DFT results

Ag2Au7In2 (Immm) / r²SCAN / shear modulus 21.7 GPa / Young's modulus 61.3 GPa / Poisson ratio 0.41 / density 14.5 g/cm³ / hydrostatic bulk modulus 117 GPa / universal anisotropy index 1.8
TlSrInF6 (#74) / r²SCAN / electron mass (along a) 0.78 m_e / electron mass (along b) 0.98 m_e / electron mass (along c) 24 m_e
VRh2Pt4 (#12) / r²SCAN / net moment 0.00 μB/atom
P2S7 (#14), Cl_S defect, site 4e at 0.45 0.1 0.62, in the growth that favours it most / r²SCAN+rVV10 with HSE06 band edges / formation energy with Fermi level in mid gap 1.11 eV
RbAg6Te2 (#123) / r²SCAN+rVV10 / volume 24.3 Å³/atom
Hf4AlC2Se (P-6m2), (11-20) surface, 6.6 Å film / MACE-MPA-0 (machine-learned potential) / surface energy 1.83 J/m2
Y3Au3Bi4 (#220), O_Bi defect, in the growth that favours it most / r²SCAN+rVV10 with HSE06 band edges (remark: further charges may be stable) / formation energy with Fermi level in mid gap 3.73 eV
Mg2Cd4S4TeSe (#8) / WC (remark: doubtful: it includes the strain energy of another functional's geometry) / energy of formation -0.83 eV/atom
CaRh2Sn2 (#129) / r²SCAN / colour CIELAB (L*) 79 / colour CIELAB (a*) 0.00 / colour CIELAB (b*) 9 / colour CIELAB (C*) 9
Ba2IrO4 (I4/mmm) / r²SCAN (remark: the magnetic order is undecided) / largest atomic moment 0.40 μB / magnetisation 0.09 T / size of the spin polarisation at Fermi level 33 % / lead of parallel spins over the best other order 0.0 meV per magnetic atom; vs experiment: ordered moment = 0.34 μB (for Ir, muon spin rotation)
Na2TiO2S (#15) / r²SCAN / electron density of states mass 3.3 m_e / effective density of conduction states at 300 K 1.5e+20 per cm³ / distance to the next conduction band 0.17 eV / hole mass 1.9 m_e / hole density of states mass 4.8 m_e / effective density of valence states at 300 K 2.7e+20 per cm³
Mg4Sb2O9 (#165), Sb_Mg defect, site 4d at 1/3 2/3 0.02 / r²SCAN with HSE06 band edges (remark: further charges may be stable) / transition level above valence band (+3/+1) 2.92 eV / transition level below conduction band (+3/+1) 1.91 eV
CuGe4Te5 (#139) / r²SCAN+rVV10 / theoretical band gap with spin-orbit coupling 0.00 eV
Y3AuAl3Ge2 (P-62m) / r²SCAN / permittivity at 633 nm (ε1) 4.8 / permittivity at 633 nm (ε2) 20
Sc6Si2TeSe3 (C2) / PBEsol (remark: doubtful: it relaxed to a cell whose proportions differ from the given one's by over 8%) / volume 20.5 Å³/atom
P42/mnm Ti2N(110) on Cmcm ZrGe2(001) / r²SCAN+rVV10 / work of separation 3.66 J/m² / shortest distance across 2.45 Å / contact potential -0.98 eV